Computed values

DFT (r2SCAN) run on V3Ir2Pt (P4/mmm) finished: 3d-projected local density of states at the Fermi level per eV per vanadium atom = 1.21, 5d-projected local density of states at the Fermi level per eV per iridium atom = 0.44, 5d-projected local density of states at the Fermi level per eV per platinum atom = 0.19
r2SCAN+rVV10 run on C15H30O4 (P1, No. 1) finished: hole effective mass at 2° from the c axis = 5.1 m_e, effective hole mass along a direction 2 degrees from the crystallographic b axis = 6.1 m_e
DFT (r2SCAN) run on Ti4Nb3Bi (P4/mmm, No. 123) finished: largest sphere-integrated spin magnetic moment = 0.88 Bohr magnetons
DFT (r2SCAN) run on Ti2Ag (1 0 3) (I4/mmm, No. 139), Ti2Ag-terminated, with Ti2Ag beneath finished: surface energy σ = 1.87 J/m²
r2SCAN+rVV10 run on Cs3GdO3 (C2/m, No. 12) finished: me* = 0.57 m_e
DFT (r2SCAN) run on Sr2Cr3As2O2 (I-4m2, No. 119), -3% biaxial (001) strain at constant perpendicular cell length finished: N(E) within ~0.2 eV of EF = 0.340 states/eV per atom, spin polarization near the Fermi level = 26.01 %, largest local magnetic moment (spin contribution) = 3.188 Bohr magnetons, total energy per atom referenced to zero strain = 25.51 meV/atom, mean in-plane stress σ∥ (positive = tensile) = -8.618 GPa [measured: unstrained Sr2Cr3As2O2 (I4/mmm): ordered moment 2.68 μB (for Cr, neutron powder diffraction)]
r2SCAN+U run on Cd2AuPuO6 (C2/m) finished: electric field gradient Vzz at Cd = -7.78 ×10²¹ V/m², EFG asymmetry (Cd) = 0.94
DFT (PBEsol) run on Zr3TaW2TcNiC4 (P4mm, No. 99) finished: calculated density = 11.03 g/cc, decomposition energy (negative if stable) = 86 meV/atom, density of states at the Fermi energy = 0.34 per eV per atom